| Crystal | Space group | System | Method | Result | observed |
|---|---|---|---|---|---|
| beryllium telluride | F-43m | P = 6 GPa | GGA-PBEsol | theoretical smallest direct gap 3.519 eV | BeTe (F-43m) at ambient pressure: smallest direct gap 4.2 eV |
| Pt1 Zr1 | Cmcm | - | GGA-PBEsol | volume 19 Å³/atom | Pt1 Zr1 (Pm-3m): volume 18.13 Å³/atom (diffraction) |
| SbF3 | Ama2 | - | HSE06 | theoretical band gap 5.8 eV | optical gap 4.3 eV (UV-vis-NIR absorption edge) |
| Mg1 N3 Ta1 Zn1 | C2/m | - | HSE06 | formation energy -0.8 eV/atom | - |
| Fr1 O6 Ta1 U1 | Imma | treated as non-magnetic | r²SCAN | shear modulus 61.9 GPa; Young's modulus 154 GPa | - |
| F6 K2 Mg1 Mn1(110) slab | C2/m | d_slab = 9.3 Å | GGA-PBE | mean distance to the nearest neighbour 2.118 Å; distance between the film's outermost nuclei 8.944 Å; shortest distance between two atoms 1.911 Å | - |
| Sn1 Sr3 Te4 | Pm-3m | - | LDA | transverse speed of sound in a polycrystal 2.033 km/s; elastic Debye temperature 208.2 K | - |
| Ca1 Cd1 Sn1 | P-62m | - | r²SCAN | volume 26 Å³/atom | - |